[r²SCAN+rVV10] Ag3IrCl8 (space group C222, no. 21): convex hull distance ΔE_hull = 2 meV per atom, cohesive energy = 2.97 eV atom⁻¹, density of states at the Fermi level = 0.32 per eV per atom, unrenormalized Sommerfeld coefficient γ_0 = 9.0 mJ/(mol K²), crystal density = 4.64 g/cm^3, formation enthalpy with spin-orbit coupling = -0.678 eV atom⁻¹
[DFT-r2SCAN] Zr4PtN2 (space group Cmcm, no. 63): convex hull distance ΔE_hull = 28 meV per atom, cohesive energy = 6.93 eV atom⁻¹, density of states at the Fermi level = 0.48 per eV per atom, unrenormalized Sommerfeld coefficient γ_0 = 7.91 mJ/(mol K²), crystal density = 8.85 g/cm^3, formation enthalpy with spin-orbit coupling = -1.499 eV atom⁻¹
[DFT-r2SCAN] Sr3Ni4As4 (space group Immm, no. 71): convex hull distance ΔE_hull = 42 meV per atom, cohesive energy = 4.01 eV atom⁻¹, density of states at the Fermi level = 0.61 per eV per atom, unrenormalized Sommerfeld coefficient γ_0 = 15.9 mJ/(mol K²), crystal density = 6.21 g/cm^3
[DFT-r2SCAN] BaCa2Ag2 (space group P21/m): convex hull distance ΔE_hull = 51 meV per atom, cohesive energy = 2.59 eV atom⁻¹, density of states at the Fermi level = 0.70 per eV per atom, unrenormalized Sommerfeld coefficient γ_0 = 8.30 mJ/(mol K²), crystal density = 4.24 g/cm^3
[DFT-r2SCAN] Fe2Pt3Au (space group P4/mmm, no. 123): convex hull distance ΔE_hull = 31 meV per atom, cohesive energy = 5.20 eV atom⁻¹, density of states at the Fermi level = 0.66 per eV per atom, unrenormalized Sommerfeld coefficient γ_0 = 9.30 mJ/(mol K²), crystal density = 16.75 g/cm^3, formation enthalpy with spin-orbit coupling = -0.223 eV atom⁻¹
[DFT-r2SCAN] orthorhombic CuSe: convex hull distance ΔE_hull = 19 meV per atom, cohesive energy = 3.40 eV atom⁻¹, density of states at the Fermi level = 0.30 per eV per atom, unrenormalized Sommerfeld coefficient γ_0 = 1.44 mJ/(mol K²), crystal density = 6.02 g/cm^3 [measured: CuSe (P63/mmc): cohesive energy 603 kJ/mol (heats of formation); CuSe (klockmannite, P63/mmc): density 5.99 g/cm³ (natural mineral)]
[DFT-r2SCAN] ZrTaIr6 (space group P4/mmm, no. 123): convex hull distance ΔE_hull = 0.0 meV per atom, cohesive energy = 7.84 eV atom⁻¹, density of states at the Fermi level = 0.44 per eV per atom, unrenormalized Sommerfeld coefficient γ_0 = 8.32 mJ/(mol K²), crystal density = 19.56 g/cm^3, formation enthalpy with spin-orbit coupling = -0.779 eV atom⁻¹
[DFT-r2SCAN] Zr3BSe2 (space group Fddd): convex hull distance ΔE_hull = 56 meV per atom, cohesive energy = 6.02 eV atom⁻¹, density of states at the Fermi level = 0.26 per eV per atom, unrenormalized Sommerfeld coefficient γ_0 = 3.72 mJ/(mol K²), crystal density = 6.53 g/cm^3
[DFT-r2SCAN] NdS2 (space group P4/nmm): convex hull distance ΔE_hull = 94 meV per atom, density of states at the Fermi level = 0.15 per eV per atom, unrenormalized Sommerfeld coefficient γ_0 = 1.08 mJ/(mol K²), crystal density = 5.33 g/cm^3 [measured: NdS2 (tetragonal): density 5.34 g/cm³]
[DFT-r2SCAN] ordered NbW0.25Mo0.75 (space group P4/mmm, no. 123): convex hull distance ΔE_hull = 9 meV per atom, cohesive energy = 6.43 eV atom⁻¹, density of states at the Fermi level = 0.56 per eV per atom, unrenormalized Sommerfeld coefficient γ_0 = 2.64 mJ/(mol K²), crystal density = 10.47 g/cm^3, formation enthalpy with spin-orbit coupling = -0.103 eV atom⁻¹
[DFT-r2SCAN] Au12Zn3In (space group P4/mmm, no. 123): convex hull distance ΔE_hull = 29 meV per atom, cohesive energy = 3.11 eV atom⁻¹, density of states at the Fermi level = 0.29 per eV per atom, unrenormalized Sommerfeld coefficient γ_0 = 10.9 mJ/(mol K²), crystal density = 16.23 g/cm^3, formation enthalpy with spin-orbit coupling = -0.124 eV atom⁻¹
[DFT-r2SCAN] ScRh2Ir (space group Cmmm): convex hull distance ΔE_hull = 86 meV per atom, cohesive energy = 6.08 eV atom⁻¹, density of states at the Fermi level = 0.73 per eV per atom, unrenormalized Sommerfeld coefficient γ_0 = 6.92 mJ/(mol K²), crystal density = 12.41 g/cm^3, formation enthalpy with spin-orbit coupling = -0.572 eV atom⁻¹
[DFT-r2SCAN] Rb6PbF12 (space group R-3, no. 148): convex hull distance ΔE_hull = 66 meV per atom, cohesive energy = 3.37 eV atom⁻¹, density of states at the Fermi level = 0.77 per eV per atom, unrenormalized Sommerfeld coefficient γ_0 = 34.4 mJ/(mol K²), crystal density = 3.68 g/cm^3, formation enthalpy with spin-orbit coupling = -2.415 eV atom⁻¹
[DFT-r2SCAN] orthorhombic ScRuSi: convex hull distance ΔE_hull = 32 meV per atom, cohesive energy = 5.93 eV atom⁻¹, density of states at the Fermi level = 0.81 per eV per atom, unrenormalized Sommerfeld coefficient γ_0 = 5.73 mJ/(mol K²), crystal density = 6.04 g/cm^3 [measured: Sommerfeld coefficient 12.09 mJ/(mol K²) (from 1.8 to 6 K, from the heat capacity, on a polycrystal)]
[DFT-r2SCAN] Hf4InC2Bi (space group P-6m2): convex hull distance ΔE_hull = 34 meV per atom, cohesive energy = 6.40 eV atom⁻¹, density of states at the Fermi level = 0.24 per eV per atom, unrenormalized Sommerfeld coefficient γ_0 = 4.56 mJ/(mol K²), crystal density = 12.35 g/cm^3, formation enthalpy with spin-orbit coupling = -0.723 eV atom⁻¹
[DFT-r2SCAN] HfFe3Si2 (space group C2/m, no. 12): convex hull distance ΔE_hull = 54 meV per atom, cohesive energy = 5.36 eV atom⁻¹, density of states at the Fermi level = 0.38 per eV per atom, unrenormalized Sommerfeld coefficient γ_0 = 5.34 mJ/(mol K²), crystal density = 8.25 g/cm^3, formation enthalpy with spin-orbit coupling = -0.412 eV atom⁻¹